DFT (PBEsol) run on HfZr2N in Immm finished: volume per atom = 17.6 Å^3/atom
DFT (r2SCAN) run on hexagonal beta-CuCNS, -1.5% strain applied along the [11-20] axis finished: volume per atom = 16.8 Å^3/atom [lab value: unstrained CuCNS (Pbca): volume 16.53 Å³/atom (diffraction)]
DFT (PBE) run on ZnSO4·7H2O in P212121 finished: volume per atom = 9.3 Å^3/atom
vdW-DF-cx run on Al2Ga3N3O3 in Pmm2 finished: volume per atom = 12.1 Å^3/atom
DFT (PBEsol) run on TiMoSi4 in Cccm finished: volume per atom = 13.5 Å^3/atom
rVV10 run on beta-oxygen (O) finished: volume per atom = 17.7 Å^3/atom
hybrid DFT (HSE06) run on HgCu4 in I4/m finished: volume per atom = 13.8 Å^3/atom
DFT (r2SCAN) run on BaThWN4 in P21/m finished: volume per atom = 19.1 Å^3/atom
DFT (r2SCAN) run on V4CrRh in Cmmm finished: volume per atom = 13.0 Å^3/atom
hybrid DFT (HSE06) run on Fe3PtNi2 in Cmmm finished: volume per atom = 12.6 Å^3/atom
DFT (r2SCAN) run on Rh2Pd13 in P-1 finished: volume per atom = 14.9 Å^3/atom
rVV10 run on C4Cl6Ge2O4Ru in P21/c, under an applied pressure of 2 GPa finished: volume per atom = 19.2 Å^3/atom [lab value: C4Cl6Ge2O4Ru (P21/c) at ambient pressure: volume 22.58 Å³/atom (diffraction)]
r²SCAN+rVV10 run on ordered EuI1.5Br0.5 in P3m1 finished: volume per atom = 41.2 Å^3/atom
vdW-DF3-opt1 run on Y3Zr3Sb2As4 in P-1 finished: volume per atom = 23.2 Å^3/atom
hybrid DFT (HSE06) run on ordered Si0.5Ge0.5 in Fmmm, under an applied pressure of 1 GPa finished: volume per atom = 22.3 Å^3/atom
hybrid DFT (HSE06) run on BaZn in Pm-3m finished: volume per atom = 35.3 Å^3/atom
DFT (PBEsol) run on Ag2HgGeS4 in I-42m finished: volume per atom = 22.4 Å^3/atom
rev-vdW-DF2 run on CH in P-3m1 finished: volume per atom = 6.4 Å^3/atom
HSEsol run on Nb2C (niobium subcarbide) in Pnma finished: volume per atom = 13.6 Å^3/atom
r²SCAN+rVV10 run on EuMn2O8 in P-3m1 finished: volume per atom = 14.1 Å^3/atom
PET-MAD-S 1.6 (machine-learned potential) run on Y3ScPt4Ag4 in Cm, +1.2% strain applied along the [100] axis finished: volume per atom = 19.8 Å^3/atom
r²SCAN+rVV10 run on TlGaF6 in R-3 finished: volume per atom = 12.8 Å^3/atom
DFT (r2SCAN) run on Na5LuW4O16 in I41/a finished: volume per atom = 13.9 Å^3/atom [lab value: volume 14.06 Å³/atom (diffraction)]
r²SCANh run on CaAl2S4 (calcium thioaluminate) in Pc finished: volume per atom = 23.9 Å^3/atom
DFT (r2SCAN) run on CuIn3P2Se2 in P-4m2 finished: volume per atom = 25.2 Å^3/atom
DFT (r2SCAN) run on Y2Fe5Co12 in R-3m finished: volume per atom = 12.9 Å^3/atom
DFT (r2SCAN) run on K4OBr2 in I4/mmm, +2% strain applied along the [110] axis finished: volume per atom = 31.5 Å^3/atom [lab value: unstrained K4OBr2 (I4/mmm): volume 31.25 Å³/atom (diffraction)]
r²SCAN+rVV10 run on Y3Ge5Br in I-4m2 finished: volume per atom = 21.9 Å^3/atom
hybrid DFT (HSE06) run on Ba2Li6In in P-3m1, +1.5% strain applied along the [0001] axis finished: volume per atom = 29.5 Å^3/atom
PET-OMat-S (machine-learned potential) run on NbCr3C2N2 in C2/m finished: volume per atom = 9.2 Å^3/atom
DFT (r2SCAN) run on YSc2Zr in R-3m finished: volume per atom = 26.4 Å^3/atom
DFT (r2SCAN) run on ScRu3C in Pm-3m finished: volume per atom = 13.3 Å^3/atom